Calculated properties

At the r2SCAN level, YMnH8 (space group I-4m2) shows a ρ of 3.74 g cm⁻³, an energy relative to competing phases of 110 meV atom⁻¹ and an energy of cohesion of 2.81 eV per atom. According to r2SCAN, Li2NbSbO6 (space group P-1) has a static dielectric constant ε_0 of 13.6. At the PBE level, CsTl2Cl3 (space group Cmcm) shows an average volume per atom of 36.9 Å3/atom. At the r2SCAN level, BaCoS2 (space group Pmmn) shows a ρ of 4.73 g cm⁻³, an energy relative to competing phases of 60 meV atom⁻¹ and an energy of cohesion of 4.58 eV per atom. At the PBEsol level, hcp Re (ε_biax = -2.4% in the (0001) plane) shows an average volume per atom of 14.1 Å3/atom. When unstrained Re (P63/mmc) is measured, the volume is 14.71 Å³/atom (diffraction). According to r²SCAN+rVV10, K8Li6Be6GeF30 (space group P3) has an E_form of -3.28 eV per atom. According to PBEsol, Cd2PbS3 (space group I-4m2) (in the Cd2HgS3 lattice) has a ⟨d_NN⟩ of 2.495 Å and a ⟨d_NN⟩ (Pb site, 4-fold coordination) of 2.715 Å. At the r2SCAN level, LiPbSCl (space group P4/mmm) shows an average volume per atom of 24.2 Å3/atom. According to PBE, Tl2CuTaSe4 (space group Fddd) has an E_form of -0.55 eV per atom. According to r2SCAN, Ga4SiP2S (space group I-4) has a static dielectric constant ε_0 of 12.6. At the PBE+rVV10L level, a (010)-oriented surface of orthorhombic NiGe (d_slab = 7.0 Å) (remark: doubtful: it includes the strain energy of another functional's geometry) shows a surface energy of 1.70 J/m2. According to PBEsol, zinc-blende ZnO has an electron band mass of 0.12 m₀. In experiments on ZnO (hexagonal, P63mc), the electron mass is 0.27 m_e (300 K).